Simulation summary

At the PET-OMAD-S+D3(BJ) (machine-learned potential) level, S6SeZn7 (space group R3m) shows an elastic constant C44 of 27.74 GPa, a Poisson's ratio (Hill average) of 0.320, a longitudinal speed of sound in a polycrystal of 5.196 km/s, a transverse speed of sound in a polycrystal of 2.672 km/s and an elastic Debye temperature of 333.4 K.

According to EAM (force field), L11 CuPt (space group R-3m) has an elastic constant C44 of 44.91 GPa, a Poisson's ratio (Hill average) of 0.379, a longitudinal speed of sound in a polycrystal of 3.912 km/s, a transverse speed of sound in a polycrystal of 1.724 km/s and an elastic Debye temperature of 247.6 K. Experimentally, it has a Debye temperature of 314 K (from the low-temperature heat capacity, on a sample with 50.44 at.% Pt).